Simulation summary

AM05 predicts that RbMgCuTe2 in I-4m2 has a lowest optical-branch frequency at the BZ center (negative for an imaginary mode) of 53.26 cm-1.
r2SCAN+rVV10 with HSE06 band edges predicts that a Gd substitutional on Ge in Ge8Se7S in P-1 (site 2i at 0.33 0.73 0.63) (remark: further charges may be stable; 4f levels left out) has a (+/0) charge transition level below the CBM of 0.01 eV.
AMSET without the carriers' screening of phonons (r2SCAN's bands fitted to HSE06's, with spin-orbit coupling) predicts that HgAl2SiSb4 in I-42m (temperature: 600, bands: hse06, carriers: electrons, doping: 19) has a polar optical phonon (POP) fraction of intrinsic electron scattering at 600 K of 83 %, a Fröhlich scattering rate for electrons in the pristine material at 600 K of 17.1 per ps, an AMSET n-type conductivity at 600 K for n = 10¹⁹ cm⁻³ of 528 S/cm and a S (AMSET, ne = 10¹⁹ cm⁻³, T = 600 K) of -243 μV K⁻¹.
r2SCAN predicts that Mg2Pb3S5 in R-3m (-2% uniaxial strain along [1-100]) has a ΔE vs. the undeformed cell of 2.065 meV/atom and an applied uniaxial stress (σ > 0 for tension) of -1.445 GPa.
PBEsol gives chalcopyrite CuGaS2 in I-42d a volume of 19 Å^3/atom. In experiments on it, the volume is 18.75 Å³/atom (diffraction).
r2SCAN predicts that Cu2GeSSe2 in Cmc21 (+1.2% biaxial strain in the (010) plane) (remark: without LO-TO splitting) has a highest Γ-point phonon frequency of 318 cm-1.
PET-OMAD-S (machine-learned potential) predicts that Ta3Au2 in I4/mmm has a lowest optical-branch frequency at the BZ center (negative for an imaginary mode) of 86.81 cm-1.
PBEsol gives MoMnIrGe in F-43m (remark: doubtful) a D(E) averaged from about 0.2 eV below to about 0.2 eV above EF of 0.331 states/eV per atom, a mean Fermi velocity ⟨vF⟩ of 3.425 10⁵ m/s, a spin polarisation in the vicinity of the Fermi level of 45.25 %, a polycrystalline shear modulus in the Voigt-Reuss-Hill approximation of 100.3 GPa, a Hill-averaged Young's modulus of 265.1 GPa and a C11 of 349.5 GPa.
r2SCAN+rVV10 predicts that Tl2PbIn2Cl6 in C2/m has an electron density-of-states effective mass of 0.56 m₀, a CB effective density of states at room temperature of 1e+19 cm^-3, an energy offset of the second conduction band from the first of 0.73 eV, a mh* of 1.3 m₀, a hole DOS mass mdh of 2.8 m₀ and a valence band effective density of states Nv at room temperature of 1.1e+20 cm^-3.
HSE06 predicts that LaMgIrO6 in P312 has a calculated band gap in one spin channel of 1.18 eV.
r2SCAN predicts that Y2Rh3Si in R-3m has a stiffness matrix element C11 of 262 GPa, a stiffness matrix element C12 of 81.6 GPa, a stiffness matrix element C13 of 104 GPa, a stiffness matrix element C33 of 281 GPa, a stiffness matrix element C44 of 32.6 GPa and a stiffness matrix element C14 of 2.6 GPa.
PBEsol gives the (010) face of Cs4RhO4 in C2/m (6.6 Å film) a magnetic moment of 0.3 μB per atom.